AgPt$_{4}$Te$_{8}$ (I$\bar{4}$m2), Se-for-Te substitution (4-fold site), 1 in 16 by OFR2 => DOS within ~0.4 eV of E$_{F}$ 0.412 states/eV per atom
As$_{4}$Cd$_{2}$In$_{5}$LiTe$_{4}$ (P$\bar{4}$2$_{1}$m) by HSE06 => computed band gap E$_{g}$ 0.4 eV
AlF$_{40}$Mg$_{8}$Sb$_{7}$ (P1) by r2SCAN => E$_{form}$ -3.1 eV/atom
F$_{7}$FeSe (P2$_{1}$) by r2SCAN+U+rVV10 => E$_{form}$ -2.2 eV/atom
CeTe$_{3}$ (cerium tritelluride) (Cmcm) by BLYP (remark: it relaxed far from the starting structure) => mean atomic volume 48 Å³ per atom; vs experiment: CeTe3 (Ama2): volume = 31.13 Å³/atom (diffraction)
CrPS$_{3}$ (Pnma) by r2SCAN+rVV10 => electron effective mass m$_{n}$* (density of states) 2.5 m_0, effective density of states in the conduction band at room temperature 1e+20 per cm³, energy distance to the next-lowest conduction band with the same spin orientation 0.00 eV, m$_{h}$* 1.7 m_0, m*$_{DOS}$,h 2.4 m_0, N$_{V}$ (300 K) 9.4e+19 per cm³
HgCd3S4 (P-43m) by full matrix elements in PBEsol, on HSE06's bands => μ$_{n}$ computed using full matrix elements 510 cm² V⁻¹ s⁻¹
BaF$_{9}$Pd$_{3}$ (C222$_{1}$) by r2SCAN => highest spin moment in any atom-centred sphere 1.22 μ_B, E(best non-AM order) − E(best AM order) -13 meV per magnetic atom
IrRhSi$_{2}$Sr$_{2}$ (P$\bar{4}$m2) by r2SCAN+rVV10 (remark: metallic, and in good metals electrons carry most of the heat) => B/G 1.21, speed of sound (longitudinal) 3.88 km/s, transverse acoustic velocity 2.43 km/s, v$_{m}$ 2.68 km/s, Debye characteristic temperature 276 K, minimal lattice thermal conductivity (k$_{min}$) 0.58 W/mK
AgCrO$_{2}$ (silver chromite) (P2/c), at 600 K by r2SCAN+U => a-axis lattice thermal conductivity of a single 100 nm grain 10 W/mK, phonon thermal conductivity in the b direction inside one 100 nm grain 15 W/mK, intragranular κ$_{lat}$ along the c axis (grain size 100 nm) 15 W/mK
Ca2B2O5 (P21/c) by r2SCAN => elastic modulus c$_{46}$ -9.2 GPa
Ag$_{4}$AlI$_{3}$Te$_{2}$ (I$\bar{4}$m2) by r2SCAN => ion-clamped dielectric constant (r²SCAN) 5.77
wakefieldite (yttrium orthovanadate), Zr-for-Y substitution by HSE06 (remark: further charges may be stable) => (0/+1) charge transition level above the VBM 3.65 eV, (0/+1) charge transition level below the CBM 0.92 eV
CuIn0.5Rh0.5O2 (R-3m), random alloy by r2SCAN => ΔH$_{mix}$ 4.2 meV per atom, regular-solution coefficient of the mixing energy 0.067 eV per shared site, mass density 6.71 g/cm³, (V − V$_{Vegard}$)/V$_{Vegard}$ -0.1 %
Rb$_{2}$MoS$_{4}$ (rubidium tetrathiomolybdate) (Pnma) by r2SCAN+rVV10 => one-dimensional r.m.s. amplitude of vibration of rubidium atoms at 0 K 0.057 Å, one-dimensional r.m.s. amplitude of vibration of molybdenum atoms at 0 K 0.042 Å, one-dimensional r.m.s. amplitude of vibration of sulfur atoms at 0 K 0.066 Å
Hf$_{2}$Mn$_{5}$Mo$_{3}$Zr$_{2}$ (P$\bar{6}$m2) by r2SCAN => rigidity modulus 70 GPa, Young's modulus of elasticity 175 GPa
C$_{22}$H$_{16}$N$_{2}$O$_{8}$ (P$\bar{1}$) by r2SCAN+rVV10 => principal component of the electric field gradient at the nitrogen site 2.30 ×10²¹ V/m², electric field gradient asymmetry η at the nitrogen nucleus 0.79, N quadrupolar coupling constant C$_{Q}$ (absolute value) 1.14 MHz, N NQR frequency ν$_{NQR}$ (highest line) 1.08 MHz
Y8BTe3Se3 (R-3m) by r2SCAN+rVV10 => hyperbolic spectral bandwidth Δ(ħω) 0.00 eV, mean interband ε″ (800–2500 nm) 15
AsPd$_{4}$ (P$\bar{4}$2$_{1}$c) by r2SCAN => intensity reflection coefficient at 450 nm 49 %, intensity reflection coefficient at 550 nm 57 %, intensity reflection coefficient at 633 nm 60 %, intensity reflection coefficient at 650 nm 61 %
Cr$_{5}$LiS$_{8}$ (Cm) by r2SCAN => electron effective mass along b 1.3 m_0, electron effective mass along a direction 3° from [100] 25 m_0
amorphous silicon-arsenic-selenium (19 at.% Si, 15 at.% As and 66 at.% Se) by r2SCAN+rVV10 (remark: a learned potential made the glass) => ρ 3.703 g/cm³, Young's modulus of elasticity 12.1 GPa, average CN 2.53, average bond distance 2.343 Å, formation energy -0.247 eV/atom
η-Cu$_{3}$OTi$_{3}$ by r2SCAN => rms group velocity of electrons at the Fermi energy 2.34 10⁵ m/s, plasma frequency along the a axis 2.63 eV, b-axis plasma frequency 2.63 eV, c-axis plasma frequency 2.63 eV
NiRe$_{2}$O$_{8}$ (nickel perrhenate) (C2/m) by r2SCAN+U+rVV10 => E above hull 0.0 meV per atom, mass density 5.94 g/cm³, heat of formation with spin-orbit effects included -1.690 eV/atom
ilmenite cadmium metastannate (R$\bar{3}$), +1.5% uniaxial strain along [11-20] by r2SCAN+D3(BJ) (remark: without LO-TO splitting) => highest optical phonon frequency at Γ 626 cm^-1
Ag$_{2}$GaInO$_{4}$ (P312) by M06-HF => optical transition energy (median) 16.40 eV
CoMn$_{3}$Si$_{4}$ (R3), no spin by r2SCAN => mass density 6.37 g/cm³, cohesive energy (E$_{coh}$) 4.42 eV/atom, electronic density of states at the Fermi level N(E$_{F}$) 0.784 per eV per atom
B6As (Pmna) by r2SCAN => bulk modulus B 162 GPa; vs experiment: B6As (R-3m): bulk modulus = 150 GPa (powder, 300 K, synchrotron X-ray diffraction in a diamond anvil cell)
Ga$_{2}$La$_{3}$Ni$_{7}$ (R$\bar{3}$m) by r2SCAN => mean La Bader volume 20.1 Å³, mean Ni Bader volume 14.7 Å³, mean Ga Bader volume 14.0 Å³
Hf$_{2}$N$_{2}$O (P1) by r2SCAN => hole effective mass at 21° from the normal to the ab plane 1.2 m_0, m$_{h}$* at 21° from [1$\bar{1}$0] 2.6 m_0, m$_{h}$* at 5° from [110] 11 m_0
AsEuGeRu$_{2}$ (I4mm) by r2SCAN => principal component of the electric field gradient at the europium site -14.2 ×10²¹ V/m², electric field gradient asymmetry η at the europium nucleus 0.00, Eu quadrupolar coupling constant C$_{Q}$ (absolute value) 311 MHz, Eu NQR frequency ν$_{NQR}$ (highest line) 93.3 MHz, principal component of the electric field gradient at the ruthenium site 3.04 ×10²¹ V/m², electric field gradient asymmetry η at the ruthenium nucleus 0.31
Cs$_{2}$NiP$_{2}$S$_{6}$ (P2$_{1}$/c), at 300 K by r2SCAN+rVV10 => frequency below which phonons contribute 50% of κ$_{L}$ in 100 nm grains 37 cm^-1, frequency below which phonons contribute 90% of κ$_{L}$ in 100 nm grains 148 cm^-1
CuGa$_{3}$P$_{2}$Se$_{2}$ (P$\bar{4}$m2) by r2SCAN => effective mass of electrons in the (001) plane 0.13 m_0, electron effective mass along c 0.15 m_0